Calculated properties

| crystal | symmetry | case | lab value | method | result |
|---|---|---|---|---|---|
| Al0.8125Ga0.1875Sb/In0.6875Ga0.3125As on InAs(001) | - | - | - | HSE06+SOC | conduction band offset E_c(In0.6875Ga0.3125As) − E_c(Al0.8125Ga0.1875Sb) -1.318 eV; valence band offset E_v(Al0.8125Ga0.1875Sb) − E_v(In0.6875Ga0.3125As) 0.188 eV; calculated E_g(Al0.8125Ga0.1875Sb) 1.335 eV; calculated E_g(In0.6875Ga0.3125As) 0.205 eV |
| AgHg2InS4 | I-42m | hole-type charge carriers | - | HSE06+SOC | (PF/τ)_max (300 K) 13 ×10¹⁰ W/(m K² s); (PF/τ)_max (600 K) 37 ×10¹⁰ W/(m K² s); (PF/τ)_max (900 K) 61 ×10¹⁰ W/(m K² s) |
| cubic ZrN | - | - | bulk modulus 216 GPa (single crystal, from measured single-crystal elastic constants) | revPBE | bulk elastic modulus 242 GPa |
| BaBiCuSe3 | P21/m | - | - | r²SCAN and r²SCAN+rVV10 | high-frequency dielectric constant 8.73; ε_ion 18.5; refractive index 2.95; optical anisotropy Δn 0.461; sub-bandgap reflectance 0.244; optical polarizability 28.6 Å³ per formula unit |